Calculated properties

crystal; symmetry; case; functional; constant-volume heat capacity CV at 298 K (MLIP, harmonic approximation) [J/(mol K)]; experimental value
CsF; P63/mmc; -; a learned potential, harmonic, at constant volume, on a structure that the potential relaxed and DFT didn't; 48.4; CsF (Fm-3m): heat capacity 51.1 J/(mol K) (298.15 K, evaluated compilation)
KMg₂Zn₂P₃; R-3m; -; a learned potential, harmonic, at constant volume, on a structure that the potential relaxed and DFT didn't; 182.4; -
MgPd₂Si; Fm-3m; -; a learned potential, harmonic, at constant volume, on a structure that the potential relaxed and DFT didn't; 92.8; -
Ni6Ge2Si; P-62m; -; a learned potential, harmonic, at constant volume, on a structure that the potential relaxed and DFT didn't; 203.4; -
RbYS₂; R3m; -; a learned potential, harmonic, at constant volume, on a structure that the potential relaxed and DFT didn't; 93.2; -
NaRhIrAs2; I-4m2; element: Na; PET-MAD, harmonic, at constant volume, on a structure that the potential relaxed and DFT didn't; 118.5; -
Tl₂AgCuS₂; Pccm; element: Cu; a learned potential, harmonic, at constant volume, on a structure that the potential relaxed and DFT didn't; 145.2; -
SnTeF6; Fdd2; -; a learned potential, harmonic, at constant volume, on a structure that the potential relaxed and DFT didn't; 172.0; -
CuAuBe₂; Fm-3m; element: Au; a learned potential, harmonic, at constant volume, on a structure that the potential relaxed and DFT didn't; 86.4; -
Na₃VO₄; P2₁; -; a learned potential, harmonic, at constant volume, on a structure that the potential relaxed and DFT didn't; 157.6; Na3VO4 (phase not stated): heat capacity 172.5 J/(mol K) (298 K)
IrAl₂; Fm-3m; -; a learned potential, harmonic, at constant volume, on a structure that the potential relaxed and DFT didn't; 67.5; -
HfPdAu₂; Pmmn; element: Au; a learned potential, harmonic, at constant volume, on a structure that the potential relaxed and DFT didn't; 96.8; -
Li₈Sb₃; Immm; -; a learned potential, harmonic, at constant volume, on a structure that the potential relaxed and DFT didn't; 243; -
LuPdZn; P-62m; -; a learned potential, harmonic, at constant volume, on a structure that the potential relaxed and DFT didn't; 72.9; -
Ce₂RuN₃H; Immm; element: H; a learned potential, harmonic, at constant volume, on a structure that the potential relaxed and DFT didn't; 132.3; -
Mo2Tc3Ag3Zn4; P4/mmm; -; a learned potential, harmonic, at constant volume, on a structure that the potential relaxed and DFT didn't; 284; -
Ti₄N₅; I4/m; -; a learned potential, harmonic, at constant volume, on a structure that the potential relaxed and DFT didn't; 160.2; -
HfGeS; P4/nmm; element: Ge; a learned potential, harmonic, at constant volume, on a structure that the potential relaxed and DFT didn't; 68.7; -
Na₄LiMg₂AlF₁₂; R3; -; a learned potential, harmonic, at constant volume, on a structure that the potential relaxed and DFT didn't; 412; -
LiWO₄H; P2₁/c; -; a learned potential, harmonic, at constant volume, on a structure that the potential relaxed and DFT didn't; 116.2; -
CaMg₄Ag₂Ge₂; P4/mmm; element: Ca; a learned potential, harmonic, at constant volume, on a structure that the potential relaxed and DFT didn't; 211.5; -
Ag₂InGaSe₄; I-4; element: Ag; a learned potential, harmonic, at constant volume, on a structure that the potential relaxed and DFT didn't; 190.4; -
LiMgIn; Pnma; -; a learned potential, harmonic, at constant volume, on a structure that the potential relaxed and DFT didn't; 69.3; -